Computed values

compound, symmetry, system, measured, theory, result
Zr(SO4)2, Pnma, at 300 K, -, r2SCAN, median group velocity of heat-carrying phonons 2.1 km/s
Ca4Sb2S, I-42d, -, -, HSE06 with spin–orbit coupling, a-axis electrical conductivity per relaxation time σ/τ of the undoped material at 900 K 0.00026 ×10¹⁸ per Ω m s; ratio of c-axis electrical conductivity to relaxation time at 900 K without doping 0.00033 ×10¹⁸ per Ω m s
corundum-type In2O3, R-3c, -, -, r2SCAN, Fröhlich polaron coupling constant α_e of conduction-band electrons 0.88; Fröhlich polaron binding energy for electrons 60.1 meV; effective mass of the large electron polaron 0.224 m₀; average energy of the polar LO modes 68 meV; ε_∞ (polaron model input) 4.47; static relative permittivity ε_s entering the polaron model 12.1
NbRh, Pm-3m, -, NbRh (P4/mmm): volume 15.38 Å³/atom (diffraction), PBEsol, volume 15.7 Å³ per atom